Formula  Space group  System  Functional  Volume at 300 K by SCPH in a learned potential [Å³ per atom]  Vibrational entropy at 300 K by SCPH in a learned potential [J/(mol K)]  measured
MoO3  R3c  temperature: 300  PET-MAD, anharmonic (SCPH), at 300 K, on a structure that the potential relaxed and DFT didn't  13.28  74.0  MoO3 (Pnma): volume 12.69 Å³/atom (diffraction); MoO3 (orthorhombic, Pnma): standard entropy 77.7 J/(mol K) (298 K)
Hf3MgN4  Pm-3m  temperature: 300  PET-MAD, anharmonic (SCPH), at 300 K, on a structure that the potential relaxed and DFT didn't  11.40  157.6  -
Al16CoTi16Hf15  P-3m1  temperature: 300  PET-OMat, anharmonic (SCPH), at 300 K, on a structure that the potential relaxed and DFT didn't  18.15  1507  -
TiCu3CsSe4  P21/m  temperature: 300  PET-MAD, anharmonic (SCPH), at 300 K, on a structure that the potential relaxed and DFT didn't  25.43  365.4  -
Al2GaMoNb4  I4/mcm  temperature: 300  PET-OMAD, anharmonic (SCPH), at 300 K, on a structure that the potential relaxed and DFT didn't  16.47  233.6  -
HgAg2GeSe3S  Cm  temperature: 300  PET-OMAD, anharmonic (SCPH), at 300 K, on a structure that the potential relaxed and DFT didn't  25.02  345.6  -
RbPt4Sn12  Im-3  temperature: 300  PET-MAD, anharmonic (SCPH), at 300 K, on a structure that the potential relaxed and DFT didn't  25.52  745  -
AgLa5S8  I-4  temperature: 300  PET-MAD, anharmonic (SCPH), at 300 K, on a structure that the potential relaxed and DFT didn't  24.32  515  -
Al4In4Cu8Te15S  P1  temperature: 300  PET-OMAD, anharmonic (SCPH), at 300 K, on a structure that the potential relaxed and DFT didn't  27.91  1293  -
Ti3GeN2  P63/mmc  temperature: 300  PET-MAD, anharmonic (SCPH), at 300 K, on a structure that the potential relaxed and DFT didn't  11.77  117.6  -
B1 LuN  -  temperature: 300  PET-MAD, anharmonic (SCPH), at 300 K, on a structure that the potential relaxed and DFT didn't  13.22  46.2  volume 13.53 Å³/atom (diffraction)
TiHfBa2O6  Fm-3m  temperature: 300  PET-OMAD, anharmonic (SCPH), at 300 K, on a structure that the potential relaxed and DFT didn't  13.54  236  -
Ga2NiHf6  P-62m  temperature: 300  PET-MAD, anharmonic (SCPH), at 300 K, on a structure that the potential relaxed and DFT didn't  19.29  355.5  -
AlSi2As  R3m  temperature: 300  PET-OMAD, anharmonic (SCPH), at 300 K, on a structure that the potential relaxed and DFT didn't  21.72  96.8  -
Be2Ti5B8  Amm2  temperature: 300  PET-OMAD, anharmonic (SCPH), at 300 K, on a structure that the potential relaxed and DFT didn't  8.92  152  -
ZrGa3LaCa2Si2O14  C2  temperature: 300  PET-MAD, anharmonic (SCPH), at 300 K, on a structure that the potential relaxed and DFT didn't  12.83  437  -